{"compound": "trigonal Al₂LaGe₂", "space_group": "P-3m1", "system": "-2% uniaxial strain along [0001]", "method": "DFT (PBEsol)", "lattice constant a [Å]": 4.312, "lattice constant c [Å]": 6.793, "density [g/cm³]": 5.133, "mean distance to the nearest neighbour [Å]": 2.650, "shortest distance from La to its first shell of neighbours [Å]": 3.082, "longest distance from La to its first shell of neighbours [Å]": 3.082, "experimental value": "unstrained Al2LaGe2 (P-3m1): a = 4.297, c = 7.013 Å (powder, X-ray diffraction)"}
{"compound": "orthorhombic SnFeMn₂", "space_group": "Ama2", "method": "DFT (PBE)", "lattice constant a [Å]": 4.295, "lattice constant b [Å]": 9.431, "lattice constant c [Å]": 5.443, "density [g/cm³]": 8.570, "mean distance to the nearest neighbour [Å]": 2.514, "shortest distance between two atoms [Å]": 2.439}